alpha-Sr2VO4 (I4/mmm)
functional: PBEsol
cell volume per atom: 12.8 Å^3/atom
measured: volume = 13.22 Å³/atom (diffraction)